Simulation summary

## Mn7SiO12 [I41/acd]
LDA results
elastic modulus C33: 306 GPa
elastic modulus C44: 88.4 GPa
elastic modulus C66: 62.6 GPa

## celestine (strontium sulfate)
r²SCAN+D3 results
elastic modulus C33: 134 GPa
elastic modulus C44: 3.9 GPa
elastic modulus C66: 28.5 GPa

## Zr3Al [Pm-3m]
r²SCAN0 results
elastic modulus C33: 170 GPa
elastic modulus C44: 74.7 GPa
elastic modulus C66: 74.7 GPa

## LaB6 [Pm-3m]
r²SCAN+rVV10 results
elastic modulus C33: 498 GPa
elastic modulus C44: 99.1 GPa
elastic modulus C66: 99.1 GPa
observed: C44 84 GPa (single crystal, 200 K, ultrasonic)

## Zr4PdAu [P4/mmm]
BEEF-vdW results
elastic modulus C33: 133.2 GPa
elastic modulus C44: 68.87 GPa
νH: 0.332
speed of sound (longitudinal, polycrystalline): 4.490 km/s
transverse acoustic velocity vT in polycrystalline form: 2.251 km/s
elastic Debye temperature θD: 272.5 K

## α-cesium chloride [Pm-3m]
HSE06 results
elastic modulus C33: 34.4 GPa
elastic modulus C44: 5.9 GPa
elastic modulus C66: 5.9 GPa
observed: C44 8.17 GPa (single crystal, 286 K)

## Al5Ni4Ta [P4/mmm]
PBEsol results
elastic modulus C33: 225.3 GPa
elastic modulus C44: 127.1 GPa
νH: 0.289
speed of sound (longitudinal, polycrystalline): 6.270 km/s
transverse acoustic velocity vT in polycrystalline form: 3.413 km/s
elastic Debye temperature θD: 486.9 K

## delafossite ScCuO2 [R-3m]
HSE06 results
elastic modulus C33: 383.6 GPa
elastic modulus C44: 19.65 GPa
νH: 0.349
speed of sound (longitudinal, polycrystalline): 6.832 km/s
transverse acoustic velocity vT in polycrystalline form: 3.286 km/s
elastic Debye temperature θD: 469.3 K

## IrCrTi2 [P4/mmm]
PBEsol results
elastic modulus C33: 386.4 GPa
elastic modulus C44: 93.18 GPa
νH: 0.299

## MoTiCN [P4mm]
PBEsol results
elastic modulus C33: 613.4 GPa
elastic modulus C44: 132.5 GPa
νH: 0.278
speed of sound (longitudinal, polycrystalline): 8.652 km/s
transverse acoustic velocity vT in polycrystalline form: 4.794 km/s
elastic Debye temperature θD: 743.3 K

## Gd3Ga5O12 [Ia-3d]
r²SCAN+D3 results
elastic modulus C33: 290 GPa
elastic modulus C44: 89.5 GPa
elastic modulus C66: 89.5 GPa
observed: C44 90.2 GPa (ultrasonic velocities)

## Nb4AlGeC2 [P-6m2]
HSE06 results
elastic modulus C33: 308.2 GPa
elastic modulus C44: 169.5 GPa
νH: 0.252
speed of sound (longitudinal, polycrystalline): 7.065 km/s
transverse acoustic velocity vT in polycrystalline form: 4.069 km/s
elastic Debye temperature θD: 554.9 K